Simulation summary

DFT (r2SCAN) predicts that YMg2Au2 in P21/m has a field gradient Vzz (Y) of 3.06 ×10²¹ V/m² and a field gradient's asymmetry (Y) of 0.51. DFT (r2SCAN) predicts that YPtZn11 in C2/m has a field gradient Vzz (Y) of -2.44 ×10²¹ V/m² and a field gradient's asymmetry (Y) of 0.00. r²SCAN+rVV10 gives C9H18Cl2N6OS in P-1 a field gradient Vzz (O) of -14.2 ×10²¹ V/m², a field gradient's asymmetry (O) of 0.71, a quadrupole coupling size (O) of 8.82 MHz, a highest NQR line (O) of 2.45 MHz, a field gradient Vzz (S) of 20.0 ×10²¹ V/m² and a field gradient's asymmetry (S) of 0.98. DFT (r2SCAN) gives Na3VS4 in P-421c a field gradient Vzz (V) of -0.57 ×10²¹ V/m², a field gradient's asymmetry (V) of 0.08, a quadrupole coupling size (V) of 0.714 MHz and a highest NQR line (V) of 0.153 MHz. DFT (r2SCAN) gives Mo5Cr in Cmmm a field gradient Vzz (Cr) of 1.40 ×10²¹ V/m², a field gradient's asymmetry (Cr) of 0.40, a quadrupole coupling size (Cr) of 5.08 MHz and a highest NQR line (Cr) of 2.61 MHz. DFT (r2SCAN) gives Zr3AuN in Cmcm a field gradient Vzz (N) of 0.39 ×10²¹ V/m², a field gradient's asymmetry (N) of 0.89, a quadrupole coupling size (N) of 0.194 MHz and a highest NQR line (N) of 0.189 MHz. DFT (r2SCAN) gives RbCuMnSe2 in I-4m2 a field gradient Vzz (Rb) of -1.81 ×10²¹ V/m², a field gradient's asymmetry (Rb) of 0.01, a quadrupole coupling size (Rb) of 5.84 MHz, a highest NQR line (Rb) of 2.92 MHz, a field gradient Vzz (Cu) of -0.30 ×10²¹ V/m² and a field gradient's asymmetry (Cu) of 0.01. r²SCAN+U+rVV10 gives TlCaVBr6 in C2/c a field gradient Vzz (V) of 6.93 ×10²¹ V/m², a field gradient's asymmetry (V) of 0.39, a quadrupole coupling size (V) of 8.71 MHz and a highest NQR line (V) of 1.84 MHz. DFT (r2SCAN) gives PaRuB4 in Cmmm a field gradient Vzz (Ru) of -1.46 ×10²¹ V/m², a field gradient's asymmetry (Ru) of 0.59, a quadrupole coupling size (Ru) of 16.2 MHz and a highest NQR line (Ru) of 4.60 MHz. DFT (r2SCAN) gives Fe2Pt2Cu3 in C2/m a field gradient Vzz (Fe) of 3.41 ×10²¹ V/m² and a field gradient's asymmetry (Fe) of 0.89. r²SCAN+U+rVV10 predicts that KHgCrCl6 in P-31c has a field gradient Vzz (K) of -0.67 ×10²¹ V/m², a field gradient's asymmetry (K) of 0.00, a quadrupole coupling size (K) of 0.981 MHz and a highest NQR line (K) of 0.490 MHz. DFT (r2SCAN) gives Ba2AcIrO6 in C2/m a field gradient Vzz (Ba) of -2.38 ×10²¹ V/m², a field gradient's asymmetry (Ba) of 0.24, a quadrupole coupling size (Ba) of 13.6 MHz, a highest NQR line (Ba) of 6.86 MHz, a field gradient Vzz (Ac) of -13.8 ×10²¹ V/m² and a field gradient's asymmetry (Ac) of 0.20. DFT (r2SCAN) gives Mg8In2Ga in Immm a field gradient Vzz (In) of -2.13 ×10²¹ V/m², a field gradient's asymmetry (In) of 0.40, a quadrupole coupling size (In) of 39.8 MHz, a highest NQR line (In) of 6.55 MHz, a field gradient Vzz (Ga) of 4.30 ×10²¹ V/m² and a field gradient's asymmetry (Ga) of 0.92. DFT (r2SCAN) predicts that scheelite CaCrO4 has a field gradient Vzz (Ca) of -1.31 ×10²¹ V/m², a field gradient's asymmetry (Ca) of 0.00, a quadrupole coupling size (Ca) of 1.29 MHz, a highest NQR line (Ca) of 0.277 MHz, a field gradient Vzz (Cr) of 2.89 ×10²¹ V/m² and a field gradient's asymmetry (Cr) of 0.00. Experiment gives CaCrO4 (I41/amd) a quadrupole coupling of 0.96 MHz (for Ca, for ⁴³Ca, by solid-state nuclear magnetic resonance, on a powder). r²SCAN+rVV10 predicts that Nb2PtSe2S4 in C2/m has a field gradient Vzz (Nb) of 4.67 ×10²¹ V/m², a field gradient's asymmetry (Nb) of 0.65, a quadrupole coupling size (Nb) of 36.1 MHz, a highest NQR line (Nb) of 5.81 MHz, a field gradient Vzz (Se) of -13.7 ×10²¹ V/m² and a field gradient's asymmetry (Se) of 0.93. DFT (r2SCAN) predicts that La3BiO7 in Cmcm has a field gradient Vzz (Bi) of 19.0 ×10²¹ V/m², a field gradient's asymmetry (Bi) of 0.36, a quadrupole coupling size (Bi) of 194 MHz and a highest NQR line (Bi) of 32.0 MHz. DFT (r2SCAN) gives BaB12H12 in P31c a field gradient Vzz (Ba) of -2.33 ×10²¹ V/m², a field gradient's asymmetry (Ba) of 0.00, a quadrupole coupling size (Ba) of 13.3 MHz and a highest NQR line (Ba) of 6.65 MHz. DFT (r2SCAN) predicts that BaPuN2 in P63/mmc has a field gradient Vzz (Ba) of -28.6 ×10²¹ V/m², a field gradient's asymmetry (Ba) of 0.00, a quadrupole coupling size (Ba) of 163 MHz, a highest NQR line (Ba) of 81.7 MHz, a field gradient Vzz (N) of 1.34 ×10²¹ V/m² and a field gradient's asymmetry (N) of 0.00. DFT (r2SCAN) predicts that Fe3Ni2Rh in Cmmm has a field gradient Vzz (Rh) of 1.67 ×10²¹ V/m² and a field gradient's asymmetry (Rh) of 0.02. r²SCAN+rVV10 predicts that Zr2TaTe6 in C2/m has a field gradient Vzz (Zr) of -5.26 ×10²¹ V/m², a field gradient's asymmetry (Zr) of 0.20, a quadrupole coupling size (Zr) of 22.4 MHz, a highest NQR line (Zr) of 6.66 MHz, a field gradient Vzz (Ta) of -17.0 ×10²¹ V/m² and a field gradient's asymmetry (Ta) of 0.44. DFT (r2SCAN) gives Y6RuSn2 in P-62m a field gradient Vzz (Ru) of 6.68 ×10²¹ V/m², a field gradient's asymmetry (Ru) of 0.00, a quadrupole coupling size (Ru) of 74.3 MHz, a highest NQR line (Ru) of 22.3 MHz, a field gradient Vzz (Sn) of 0.76 ×10²¹ V/m² and a field gradient's asymmetry (Sn) of 0.00. DFT (r2SCAN) predicts that CaAgGa2Al2 in P-3m1 has a field gradient Vzz (Ga) of 9.45 ×10²¹ V/m², a field gradient's asymmetry (Ga) of 0.00, a quadrupole coupling size (Ga) of 39.1 MHz, a highest NQR line (Ga) of 19.5 MHz, a field gradient Vzz (Al) of 2.22 ×10²¹ V/m² and a field gradient's asymmetry (Al) of 0.00. DFT (r2SCAN) gives Y2CoSn3 in Cm a field gradient Vzz (Co) of -2.03 ×10²¹ V/m², a field gradient's asymmetry (Co) of 0.76, a quadrupole coupling size (Co) of 20.6 MHz and a highest NQR line (Co) of 4.14 MHz. r²SCAN+U predicts that SrCrVO5 in C2/c has a field gradient Vzz (Sr) of 11.0 ×10²¹ V/m², a field gradient's asymmetry (Sr) of 0.47, a quadrupole coupling size (Sr) of 81.0 MHz, a highest NQR line (Sr) of 13.3 MHz, a field gradient Vzz (Cr) of -14.2 ×10²¹ V/m² and a field gradient's asymmetry (Cr) of 0.08. r²SCAN+rVV10 predicts that PbSnCl6 in R-3 has a field gradient Vzz (Pb) of 0.27 ×10²¹ V/m², a field gradient's asymmetry (Pb) of 0.00, a field gradient Vzz (Sn) of 0.087 ×10²¹ V/m², a field gradient's asymmetry (Sn) of 0.00, a field gradient Vzz (Cl) of 17.8 ×10²¹ V/m² and a field gradient's asymmetry (Cl) of 0.35. r²SCAN+rVV10 gives Na3CuSe2 in R-3c a field gradient Vzz (Na) of 0.67 ×10²¹ V/m², a field gradient's asymmetry (Na) of 0.00, a quadrupole coupling size (Na) of 1.69 MHz, a highest NQR line (Na) of 0.844 MHz, a field gradient Vzz (Cu) of -9.93 ×10²¹ V/m² and a field gradient's asymmetry (Cu) of 0.00. DFT (r2SCAN) predicts that YPd2Zn10 in Fmmm has a field gradient Vzz (Y) of -4.29 ×10²¹ V/m², a field gradient's asymmetry (Y) of 0.51, a field gradient Vzz (Pd) of -6.23 ×10²¹ V/m², a field gradient's asymmetry (Pd) of 0.73, a quadrupole coupling size (Pd) of 99.5 MHz and a highest NQR line (Pd) of 27.5 MHz. r²SCAN+rVV10 predicts that Na3Pb2NpSe6 in C2/m has a field gradient Vzz (Pb) of 0.96 ×10²¹ V/m² and a field gradient's asymmetry (Pb) of 0.25. r²SCAN+U+rVV10 predicts that KCdCoCl5 in C2/c has a field gradient Vzz (K) of 1.96 ×10²¹ V/m², a field gradient's asymmetry (K) of 0.09, a quadrupole coupling size (K) of 2.86 MHz, a highest NQR line (K) of 1.43 MHz, a field gradient Vzz (Cd) of -8.74 ×10²¹ V/m² and a field gradient's asymmetry (Cd) of 0.33. r²SCAN+rVV10 gives FeTaTe5 in Cmcm a field gradient Vzz (Fe) of 7.80 ×10²¹ V/m², a field gradient's asymmetry (Fe) of 0.14, a field gradient Vzz (Ta) of 3.14 ×10²¹ V/m², a field gradient's asymmetry (Ta) of 0.05, a quadrupole coupling size (Ta) of 240 MHz and a highest NQR line (Ta) of 51.5 MHz.